Computed values

LaGe [Pnma], (001) surface by DFT-r2SCAN (remark: on (001), N next to La, H to Ge) → r²SCAN co-adsorption energy of adjacent NH3 fragments -1.23 eV
BaGdO3 [R-3c] by DFT-r2SCAN → net spin moment 1.20 Bohr magnetons per atom
Ba3O6W [R-3], hole-type charge carriers by r²SCAN+SOC (remark: The holes are so heavy that they may hop rather than move in bands, which the calculation assumes) → highest power factor normalised by the relaxation time at 300 K 8.8 ×10¹⁰ W/(m K² s), highest power factor normalised by the relaxation time at 600 K 13 ×10¹⁰ W/(m K² s), highest power factor normalised by the relaxation time at 900 K 14 ×10¹⁰ W/(m K² s)
AgAlO2 [P63/mmc], +1.12% shear deformation between [11-20] and [0001] by DFT-PBEsol → strain energy 0.080 meV atom⁻¹, shear stress τ 0.221 GPa
K2MgMo2O8·2H2O [P-1] by DFT-r2SCAN → energy above the convex hull 0.0 meV atom⁻¹, atomization energy per atom 4.74 eV per atom, crystallographic density Dx 3.05 g/cm^3; vs measured: density 3.037 g/cm³ (triclinic, X-ray density, X-ray powder diffraction)
Ag2AuS4Si (110) [I-42m], outermost layer half a plane of Ag, subsurface S by DFT-r2SCAN → surface relaxation Δz of the outer Ag atoms (relative to the slab center, outward positive) -0.77 Å
SnSb [I4mm] by r²SCAN+rVV10 → cell volume per atom 29.8 A^3/atom; vs measured: SnSb (Fm-3m): volume 28.79 Å³/atom (diffraction)
FrCm(SO4)2 [P-3] by DFT-HSE06 → calculated bandgap energy 6.80 eV
Y6Ir2Sn [Immm] by DFT-r2SCAN → reflectivity at 450 nm 47 %, reflectivity at 550 nm 51 %, reflectivity at 633 nm 52 %, reflectivity at 650 nm 52 %
Co3O8V2 [Cmc21] by r²SCAN+U → per-atom electron population of the occupied Co(3d) states 7.1, occupied Co 3d band centre relative to the VBM -2.72 eV, per-atom electron population of the occupied V(3d) states 2.9, occupied V 3d band centre relative to the VBM -4.00 eV, per-atom electron population of the occupied O(2p) states 4.9, occupied O 2p band centre relative to the VBM -3.39 eV
C6H6BrClKNO3S [P21/c] by r²SCAN+rVV10 → energy above the convex hull 347 meV atom⁻¹, atomization energy per atom 4.45 eV per atom, crystallographic density Dx 2.16 g/cm^3
AgSTl [Pnma] by DFT-r2SCAN → Voigt–Reuss–Hill shear modulus 10.78 GPa, Young's modulus E in the Hill approximation 29.24 GPa, νH 0.356, polycrystalline P-wave velocity 2.482 km s⁻¹, isotropic aggregate VS 1.172 km s⁻¹
Al8As7Sb [F-43m], 3d5/2 core orbital of antimony by DFT-HSE06 → EB measured from E_VBM 524.05 eV
CsHO3Se [P-1] by DFT-r2SCAN → electron DOS mass mde 3.8 m_0, effective conduction band density of states (300 K) 1.9e+20 cm⁻³, CB1–CB2 separation 0.35 eV, effective mass of holes 4.6 m_0, mdh* 6.0 m_0, effective valence band density of states (300 K) 3.7e+20 cm⁻³
LaMg (100)/ferroelectric orthorhombic HfO2 (100) interface by r²SCAN+rVV10 (remark: this method failed a lab check: work of separation) → work of separation (WoS) 1.61 J/m2
TaSe3 (001)/ferroelectric orthorhombic HfO2 (100) interface, fit 2 by r²SCAN+rVV10 → minimum distance across the interface d_min 2.52 Å, interfacial dipole 0.212 eV
AlCs2F6 [Fm-3m] by DFT-r2SCAN → electron DOS mass mde 27 m_0, effective conduction band density of states (300 K) 3.6e+21 cm⁻³, mdh* 29 m_0, effective valence band density of states (300 K) 3.9e+21 cm⁻³, energy offset ΔE to the next same-spin valence band 0.00 eV, energy spacing ΔE between the α- and β-spin valence-band tops 0.33 eV
PtZn7 [Fm-3m] by DFT-r2SCAN → shear modulus G 39.4 GPa, Young's modulus E 107 GPa, ν 0.35, crystallographic density Dx 9.69 g/cm^3, bulk modulus −V(∂P/∂V) 122 GPa, AU 0.77
KInTe2 [I4/mcm], holes by r²SCAN+SOC (remark: The undoped crystal's own electrons and holes change the coefficient by 10 μV/K or more up to 10¹⁸ per cm³ at 900 K, and the second set's often at heavier doping and lower temperature too. Those values hang on the gap, and on giving electrons and holes the same relaxation time. r2SCAN usually makes a gap too narrow. HSE06 gives these bands a gap of 1.58 eV) → highest power factor normalised by the relaxation time at 300 K 10 ×10¹⁰ W/(m K² s), highest power factor normalised by the relaxation time at 600 K 25 ×10¹⁰ W/(m K² s), highest power factor normalised by the relaxation time at 900 K 37 ×10¹⁰ W/(m K² s)
CuPt-ordered AlAs2Ga by DFT-r2SCAN → square root of the c-axis mean-square displacement (MSD) of Ga at 298 K 0.092 Å, √⟨u_⊥c²⟩ of Ga at 298 K 0.091 Å, square root of the c-axis mean-square displacement (MSD) of Al at 298 K 0.090 Å, √⟨u_⊥c²⟩ of Al at 298 K 0.090 Å, square root of the c-axis mean-square displacement (MSD) of As at 298 K 0.084 Å, √⟨u_⊥c²⟩ of As at 298 K 0.084 Å
LaO9Ta3 [Pnma], self-localized hole by DFT-r2SCAN → trapping energy E_trap 0.54 eV, height of the level above the top of the valence band 1.60 eV, lattice distortion energy 1.06 eV
Mg8RhU2 [P4/mmm] by DFT (LDA) → density of states within about 0.4 eV of the Fermi energy 1.982 states/eV per atom, spin polarisation of the electronic states near the Fermi level 59.67 %, largest atomic spin magnetic moment 2.554 μ_B
4H-CSi, Fe_{Si}, on the 2b lattice site, (x, y, z) = (1/3, 2/3, 0.25) by r²SCAN with HSE06 band edges → free-to-bound emission linewidth at 300 K (electron capture in charge state +1) 0.34 eV
K2Mg2O6Te [C2/m] by DFT-r2SCAN → principal EFG component Vzz at the K site -5.34 ×10²¹ V/m², K quadrupolar asymmetry parameter ηQ 0.27, absolute value of the nuclear quadrupole coupling constant of potassium 7.79 MHz, maximum potassium nuclear quadrupole resonance (NQR) frequency 3.94 MHz, principal EFG component Vzz at the Mg site 1.15 ×10²¹ V/m², Mg quadrupolar asymmetry parameter ηQ 0.29
Ba2IrO6Pa [Fm-3m] by DFT-r2SCAN → cell volume per atom 15.0 A^3/atom
Cl8NaSn2V [P2/m] by r²SCAN+U+rVV10 → mean net atomic charge of Na from Bader analysis 0.88 e, mean net atomic charge of Sn from Bader analysis 1.35 e, mean net atomic charge of V from Bader analysis 1.78 e, mean net atomic charge of Cl from Bader analysis -0.67 e
BaRuTeO6 [P312] by DFT-r2SCAN → per-atom electron population of the occupied Te(5p) states 1.3, occupied Te 5p band centre relative to the VBM -6.95 eV, per-atom electron population of the occupied O(2p) states 5.0, occupied O 2p band centre relative to the VBM -4.21 eV
BNZr3 [R32] by DFT-r2SCAN → density of states within about 0.2 eV of the Fermi energy 0.585 states/eV per atom
Nd (0001)/CaO2 (001) interface by r²SCAN+rVV10 → minimum distance across the interface d_min 2.19 Å, interfacial dipole 0.579 eV
Li4N3V [Ibca] by DFT-r2SCAN → energy above the convex hull 0.0 meV atom⁻¹, atomization energy per atom 4.16 eV per atom, crystallographic density Dx 2.67 g/cm^3
HfNZr2 [P63/mmc] by DFT-r2SCAN → E_form -0.98 eV per atom
La2BiO5 [P21/c] by HSE06+SOC → intrinsic S at T = 300 K along the principal axis with the smallest σ 72 μV K⁻¹, intrinsic S at T = 600 K along the principal axis with the smallest σ 94 μV K⁻¹, intrinsic S at T = 900 K along the principal axis with the smallest σ 100 μV K⁻¹